At the r2SCAN+rVV10 level, Ag2HgGeTe3S (Cm) shows an isochoric heat capacity (50 K) of 101.6 J/(mol K), an isochoric heat capacity (100 K) of 152.8 J/(mol K), an isochoric heat capacity (200 K) of 184.0 J/(mol K), an isochoric heat capacity (298 K) of 192.0 J/(mol K), an isochoric heat capacity (600 K) of 197.6 J/(mol K) and an isochoric heat capacity (1000 K) of 199.2 J/(mol K).

According to r2SCAN+rVV10, cubic La4N (Pm-3m) has an energy above hull of 79 meV/atom, a cohesive energy of 4.91 eV/atom, a states at Fermi level of 0.83 per eV per atom, an unenhanced Sommerfeld coefficient of 9.85 mJ/(mol K²) and a density of 6.65 g/cm³.

At the r²SCAN level, tetragonal AuGe2Hf (P4/nmm) shows an energy above hull of 92 meV/atom, a cohesive energy of 4.70 eV/atom, a states at Fermi level of 0.36 per eV per atom, an unenhanced Sommerfeld coefficient of 3.44 mJ/(mol K²), a density of 12.13 g/cm³ and a formation energy with spin-orbit coupling of -0.321 eV/atom.

At the r2SCAN+rVV10 level, tetragonal Bi2SbSr4 (I-42d) shows an energy above hull of 25 meV/atom, a cohesive energy of 3.38 eV/atom, a states at Fermi level of 0.79 per eV per atom, an unenhanced Sommerfeld coefficient of 13.09 mJ/(mol K²), a density of 5.83 g/cm³ and a formation energy with spin-orbit coupling of -1.157 eV/atom.

According to r²SCAN, Ag3Sn in which Zn and Pb respectively replace 2 of 18 Ag and 1 of 6 Sn atoms has a volume change on forming from the elements of -4.43 %, a heat of formation of 0.0161 eV/atom and an energy above competing phases of 0.032 eV/atom.

According to r²SCAN, tetragonal Bi2Ni4Sb2Ti3 (I-42m) has an isochoric heat capacity (50 K) of 65 J/(mol K), an isochoric heat capacity (100 K) of 158 J/(mol K), an isochoric heat capacity (200 K) of 234 J/(mol K), an isochoric heat capacity (298 K) of 255 J/(mol K), an isochoric heat capacity (600 K) of 270 J/(mol K) and an isochoric heat capacity (1000 K) of 273 J/(mol K).

At the r²SCAN level, CuAl alloyed with Zn at 2 of 10 Al positions shows a volume change on forming from the elements of 0.350 %, a heat of formation of -0.226 eV/atom and an energy above competing phases of -0.0073 eV/atom.

According to r²SCAN, tetragonal AgAu2Zr2 (P4/mbm) has an energy above hull of 64 meV/atom, a cohesive energy of 4.63 eV/atom, a states at Fermi level of 0.62 per eV per atom, an unenhanced Sommerfeld coefficient of 7.25 mJ/(mol K²), a density of 11.34 g/cm³ and a formation energy with spin-orbit coupling of -0.458 eV/atom.

At the r²SCAN level, montebrasite (AlHLiO5P) shows an isochoric heat capacity (50 K) of 7.2 J/(mol K), an isochoric heat capacity (100 K) of 35.1 J/(mol K), an isochoric heat capacity (200 K) of 93.6 J/(mol K), an isochoric heat capacity (298 K) of 131.4 J/(mol K), an isochoric heat capacity (600 K) of 183.6 J/(mol K) and an isochoric heat capacity (1000 K) of 204.3 J/(mol K).

At the r²SCAN level, cubic Al13Mn4Si4 (F-43m) shows an isochoric heat capacity (50 K) of 52 J/(mol K), an isochoric heat capacity (100 K) of 210 J/(mol K), an isochoric heat capacity (200 K) of 391 J/(mol K), an isochoric heat capacity (298 K) of 456 J/(mol K), an isochoric heat capacity (600 K) of 506 J/(mol K) and an isochoric heat capacity (1000 K) of 517 J/(mol K).

At the PET-OMAD-S (machine-learned potential) level, cubic In2Ni (Fm-3m) shows a mean linear thermal expansion coefficient at 300 K of 17.25 10⁻⁶/K, a mean Grüneisen parameter at 300 K of 2.150, a heat capacity at constant pressure at 300 K of 74.52 J/(mol K) and an entropy at 298.15 K of 115.68 J/(mol K).

At the PBEsol level, ZrTiN2 (P-6m2) shows a lowest optical phonon at the zone centre (negative if imaginary) of 212.0 cm⁻¹, a mean linear thermal expansion coefficient at 300 K of 6.231 10⁻⁶/K, a thermal expansion coefficient across the c axis at 300 K of 5.782 10⁻⁶/K, a thermal expansion coefficient along the c axis at 300 K of 7.128 10⁻⁶/K, a mean Grüneisen parameter at 300 K of 1.725 and a heat capacity at constant pressure at 300 K of 75.60 J/(mol K).

According to r²SCAN, Rh2GaAl (P4/mmm) has an energy above hull of 0.0 meV/atom, a cohesive energy of 5.28 eV/atom, a states at Fermi level of 0.27 per eV per atom, an unenhanced Sommerfeld coefficient of 2.56 mJ/(mol K²) and a density of 9.41 g/cm³.

At the r2SCAN+U+rVV10 level, cubic Br6InMnRb2 (Fm-3m) shows an energy above hull of 73 meV/atom, a states at Fermi level of 0.12 per eV per atom, an unenhanced Sommerfeld coefficient of 2.7 mJ/(mol K²) and a density of 4.15 g/cm³.

According to r2SCAN+rVV10, a-Si-B-Y-O (cation ratio Si:B:Y = 37:34:29) (remark: a learned potential made the glass) has a vibrational entropy at 300 K of 1.84 k_B per atom and a zero-point energy of 101 meV/atom.

According to r²SCAN, Rh4Ga21 (Cmce) has an energy above hull of 0.0 meV/atom, a cohesive energy of 3.56 eV/atom, a states at Fermi level of 0.23 per eV per atom, an unenhanced Sommerfeld coefficient of 13.2 mJ/(mol K²) and a density of 7.47 g/cm³.

At the r2SCAN+rVV10 level, rhombohedral Bi2Ge2Te5 (R3m) shows a vibrational entropy (50 K) of 86.4 J/(mol K), a vibrational entropy (100 K) of 199.8 J/(mol K), a vibrational entropy (200 K) of 342.0 J/(mol K), a vibrational entropy (298 K) of 428.4 J/(mol K), a vibrational entropy (600 K) of 584.1 J/(mol K) and a vibrational entropy (1000 K) of 698.4 J/(mol K). In experiments on Bi2Ge2Te5 (P-3m1), the standard entropy is 453.5 J/(mol K) (polycrystal, 298 K, EMF of concentration cells).

At the r²SCAN level, the PdSn3 IMC shows a volume change on forming from the elements of -5.93 %, a heat of formation of -116.0 kJ/mol, an energy above competing phases of 5.6 kJ/mol, a Young's modulus of 82.8 GPa, a bulk modulus of 73 GPa and a shear modulus of 32 GPa.

At the PET-OMAD-S (machine-learned potential) level, Ca2MgTe3 (P-3m1) shows a lowest optical phonon at the zone centre (negative if imaginary) of 67.08 cm⁻¹, a mean linear thermal expansion coefficient at 300 K of 17.50 10⁻⁶/K, a thermal expansion coefficient across the c axis at 300 K of 23.01 10⁻⁶/K, a thermal expansion coefficient along the c axis at 300 K of 6.465 10⁻⁶/K, a mean Grüneisen parameter at 300 K of 1.635 and a heat capacity at constant pressure at 300 K of 148.08 J/(mol K).

At the r²SCAN level, tetragonal Ga3Ru (P42/mnm) shows a vibrational entropy (50 K) of 13.2 J/(mol K), a vibrational entropy (100 K) of 44.8 J/(mol K), a vibrational entropy (200 K) of 97.6 J/(mol K), a vibrational entropy (298 K) of 134.0 J/(mol K), a vibrational entropy (600 K) of 201.2 J/(mol K) and a vibrational entropy (1000 K) of 251.6 J/(mol K).

At the r2SCAN+rVV10 level, monoclinic Cl8In3K2 (C2/m) shows an energy above hull of 61 meV/atom, a cohesive energy of 3.16 eV/atom, a states at Fermi level of 0.17 per eV per atom, an unenhanced Sommerfeld coefficient of 5.2 mJ/(mol K²) and a density of 3.22 g/cm³.

At the PBEsol level, orthorhombic O8Si3Sn (Cmmm) shows a lowest optical phonon at the zone centre (negative if imaginary) of 176.9 cm⁻¹, a mean linear thermal expansion coefficient at 300 K of 4.869 10⁻⁶/K, a mean Grüneisen parameter at 300 K of 1.272, a heat capacity at constant pressure at 300 K of 189.5 J/(mol K) and an entropy at 298.15 K of 134.0 J/(mol K).

At the r²SCAN level, orthorhombic AlGa5Mn6 (Cmmm) shows an energy above hull of 0.0 meV/atom, a cohesive energy of 3.35 eV/atom, a states at Fermi level of 0.32 per eV per atom, an unenhanced Sommerfeld coefficient of 9.1 mJ/(mol K²) and a density of 6.93 g/cm³.

At the r²SCAN level, rhombohedral dimolybdenum carbide (Mo2C) (R-3m) shows an energy above hull of 69 meV/atom, a cohesive energy of 6.35 eV/atom, a states at Fermi level of 0.49 per eV per atom, an unenhanced Sommerfeld coefficient of 3.48 mJ/(mol K²) and a density of 9.13 g/cm³. Experiment gives Mo2C (cph (L'_3), P63/mmc) a density of 9.04 g/cm³ (single crystal, 293 K). Experiment gives Mo2C (β, hexagonal, P63/mmc) a cohesive energy of 7.18 eV per atom (atomization energy from thermochemical data at 298 K). Experiment gives MoC0.5 (α-Mo2C, orthorhombic, Pbcn) a Sommerfeld coefficient of 3.41 mJ/(mol K²) (carbon ordered, low-temperature heat capacity).